Values from experiment

Cu2O (cuprite, Pn-3m, Z = 2) | experimental | unit-cell volume 77.83 Å³
Ru2CrGe (Heusler, Fm-3m, Z = 4, 298 K) | experimental | unit-cell volume 212.9 Å³
Al2O3 (R-3c, hexagonal axes, Z = 6, diffraction) | experimental | unit-cell volume 254.1 Å³
Rb2Ga2B2O7 (P21/c, 52 atoms per cell, 297 K, diffraction) | experimental | unit-cell volume 791.2 Å³
YbRu2Ge2 (tetragonal ThCr2Si2 type, I4/mmm, Z = 2, 300 K, X-ray powder diffraction) | experimental | unit-cell volume 173 Å³
LiNbO3 (R3c, hexagonal axes, Z = 6, single crystal, 298 K, congruent composition) | experimental | unit-cell volume 318.4 Å³
Ba2CoAg2(SeO)2 (I4/mmm, 18 atoms per cell, 298 K, powder X-ray diffraction) | experimental | unit-cell volume 357.4 Å³
La4RhMg (Gd4RhIn type, F-43m, 96 atoms per cell) | experimental | unit-cell volume 2968 Å³
C8H4N2O (P-1, Z = 2, 100 K, diffraction) | experimental | unit-cell volume 335.8 Å³
(PbO)3(H2O) (tetragonal, P-421c, Z = 4, X-ray diffraction) | experimental | unit-cell volume 613.3 Å³
IrTe2 (P-3m1, Z = 1, powder) | experimental | unit-cell volume 72.22 Å³
TiAlCo2 (Fm-3m, Z = 4) | experimental | unit-cell volume 200.1 Å³
Ge (diamond, Fd-3m, 8 atoms per cell, single crystal, 298 K, undoped) | experimental | unit-cell volume 181.1 Å³
KYbSe2 (R-3m, hexagonal axes, 12 atoms per cell, single crystal, 200 K, single-crystal X-ray diffraction) | experimental | unit-cell volume 332.7 Å³
UTeP (I4/mmm, 12 atoms per cell, diffraction) | experimental | unit-cell volume 286.2 Å³
Cr2As (Cu2Sb type, P4/nmm, Z = 2) | experimental | unit-cell volume 81.86 Å³
Rb2Cr2O7 (P-1, Z = 2, 293 K, diffraction) | experimental | unit-cell volume 389.5 Å³
Sr2TiO4 (tetragonal layered perovskite, I4/mmm, Z = 2, reference powder diffraction card, X-ray diffraction) | experimental | unit-cell volume 190.2 Å³
ScPtSn (P-62c, 18 atoms per cell, polycrystal, X-ray diffraction) | experimental | unit-cell volume 344.2 Å³
H7NF4 (R3c, hexagonal axes, Z = 6, diffraction) | experimental | unit-cell volume 630.5 Å³
Ni5As2 (P63cm, Z = 6, diffraction) | experimental | unit-cell volume 503 Å³
ZrS (cF8, Fm-3m, Z = 4) | experimental | unit-cell volume 144.7 Å³
DyIO (P4/nmm, 6 atoms per cell) | experimental | unit-cell volume 142.3 Å³
C5H9O2N6Cl (P21, Z = 2, 173 K, diffraction) | experimental | unit-cell volume 480.2 Å³